Computed values

Crystal & Space group & Case & Theory & Remark & Result & observed \\
\hline
Ga1 Ir5 Ti6 & C2/m & - & r2SCAN & - & modulus of rigidity (G) 85.0 GPa; modulus of elasticity 225 GPa; Poisson's ratio ν 0.33; mass density 12.2 g cm⁻³; K 216 GPa; AU 0.58 & - \\
O0.5714In0.1429Ga0.1429Zn0.1429 glass & - & Ga-site Tl (Tl_Ga), site average & HSE06 & this method failed its lab check; a learned potential made the glass & effective on-site correlation energy U at charge -1 -0.75 eV & - \\
Pu2Br2Cl3 & C2/m & - & r2SCAN+rVV10 & - & effective mass of electrons 22.00 mₑ & - \\
Al1 Ir5 & Cmmm & - & r2SCAN & - & ε2^inter(0.5 eV) 92; ε2^inter(0.75 eV) 72; ε2^inter(1 eV) 63; ε2^inter(1.25 eV) 56; ε2^inter(1.5 eV) 50; ε2^inter(2 eV) 39 & - \\
C2H10N2O6P2Zn2 & P21/c & O-site S (S_O), 4e site (0.01, 0.67, 0.5), in equilibrium with the decomposition products of the host & r2SCAN+rVV10 with HSE06 band edges & - & formation energy with the Fermi level at midgap 2.92 eV & - \\
Bi5 N1 O10 & P21/c & Bi-site Pb (Pb_Bi), on the 4e position, fractional coordinates 0.3, 0.56, 0.41 & r2SCAN with HSE06 band edges & - & number of unpaired electrons per defect of charge +2 1; number of unpaired electrons per defect of charge +1 0.00; number of unpaired electrons per defect of charge -1 0.00 & - \\
As1 O1 Y2 & R-3m & - & r2SCAN & - & zz component of the O electric-field-gradient tensor in its principal axis system -2.11 ×10²¹ V/m²; EFG asymmetry parameter η at the O site 0.00; magnitude of e²qQ/h at the O site 1.30 MHz; frequency of the uppermost O NQR line 0.391 MHz & - \\
Sn9 Sr1 Y2 & P4/mmm & - & r2SCAN & - & absorption cross section per unit volume of a small sphere in water from 400 to 700 nm 11 μm²/μm³; absorption cross section per unit volume of a small sphere in water from 700 to 1350 nm 2.2 μm²/μm³ & - \\
UHBr6 & P-1 & - & r2SCAN+rVV10 & - & magnetic moment 0.00 μB per atom & - \\
Bi2 Cu1 K1 S4 & Cmc21 & S-site N (N_S), Wyck. 4a, frac. coords. 0 0.27 0.64 & r2SCAN with HSE06 band edges & further charges may be stable & (0/-1) thermodynamic transition level above the valence band edge 0.21 eV; (0/-1) thermodynamic transition level below the conduction band edge 1.29 eV & - \\
As2 Ga3 In2 Sb3 & R3m & - & PBEsol & - & lowest optical-branch frequency at the BZ center (negative for an imaginary mode) 28.05 cm⁻¹ & - \\
Pu1 Rb1 S3 Sn1 & P21/m & - & r2SCAN+rVV10 & - & E_above_hull 42 meV/atom; E_coh 4.31 eV per atom; mass density 4.89 g cm⁻³; E_form (SOC) -1.417 eV per atom & - \\
Zr2IrAl3 & P63/mmc & - & r2SCAN & - & average atomic basin volume of zirconium from Bader analysis 15.8 Å3; average atomic basin volume of iridium from Bader analysis 34.0 Å3; average atomic basin volume of aluminum from Bader analysis 12.2 Å3 & - \\
Bi3 Sn1 & R-3m & - & r2SCAN+rVV10 & - & absorption cross section per unit volume of a small sphere in water from 400 to 700 nm 6.5 μm²/μm³; absorption cross section per unit volume of a small sphere in water from 700 to 1350 nm 2.0 μm²/μm³ & - \\
monoclinic HfO2 & - & Ta–S complex (Ta_Hf–S_O) & HSE06 & the host may rearrange around S_O–Ta_Hf(+7); S_O–Ta_Hf(+7) may not be converged; a level of S_O–Ta_Hf may be missing; shallow levels aren't counted & most positive stable charge state 7 e & - \\
film of Sr2SnS4(100) [Ama2] on NaAlF4(010) [Cmcm] & - & - & r2SCAN+rVV10 with HSE06 band edges & - & VBM of the film relative to the substrate 4.30 eV; CBM of the film relative to the substrate -1.41 eV & - \\
B1 Co3 & Pnma & - & r2SCAN & - & largest atom-resolved magnetic moment 1.53 μB; saturation magnetisation μ_0M_s 1.34 T; absolute spin polarisation at the Fermi level 62 %; ferromagnetic stabilization energy relative to the lowest competing magnetic order 106 meV per magnetic atom & ordered moment = 1.116 μB (for Co, saturation magnetization), saturation moment per atom = 0.833 μB (Fe3C type) \\
As2 Pt6 Sr1 & Pa-3 & wavelength: 532, thickness: 10 & PBEsol & - & smallest principal value of ħω_p 1.75 eV; intermediate-to-maximum principal plasma frequency ratio 1; 532 nm reflectivity 52 %; Q_LSP (−ε′/ε″) at 532 nm 0.01; lightness in CIE L*a*b* colour space 78; CIE a* 0.00 & - \\
Gd1 H6 Na1 Ru1 & F-43m & - & DD-RSH-CAM & - & max. atomic spin moment ms 6.955 μB & - \\
Pd6PtAu5 & Immm & - & r2SCAN & - & ħω_p 4.43 eV; Fermi velocity vF (rms) 3.60 ×10⁵ m/s; electrical resistivity times electron MFP 11.4 ×10⁻¹⁶ Ω m²; minimum plasma frequency 4.23 eV; largest principal plasma frequency 4.68 eV; ρλ along the most favorable axis 10.4 ×10⁻¹⁶ Ω m² & - \\
As1 Fe1 N1 Th1 & P4/nmm & - & r2SCAN & - & heat capacity per unit mass at constant volume and 298 K 0.232 J g⁻¹ K⁻¹ & - \\
Mo1 O8 V2 & Cmm2 & +1% [100] uniaxial strain & r2SCAN & - & lowest optical-branch frequency at the BZ center (negative for an imaginary mode) -177.4 cm⁻¹; mean electronic dielectric constant ε∞ 5.712; zero-frequency electronic refractive index (directional average) 2.390 & - \\
Ba3Ag2Sn2 & C2/m & - & r2SCAN & - & ε2^inter(3 eV) 7.0; ε2^inter(5 eV) 5.6 & - \\
Ac2 Mn1 S6 Sc1 & P21/c & - & r2SCAN & - & E_above_hull 28 meV/atom; E_coh 5.26 eV per atom; mass density 5.37 g cm⁻³; E_form (SOC) -2.058 eV per atom & - \\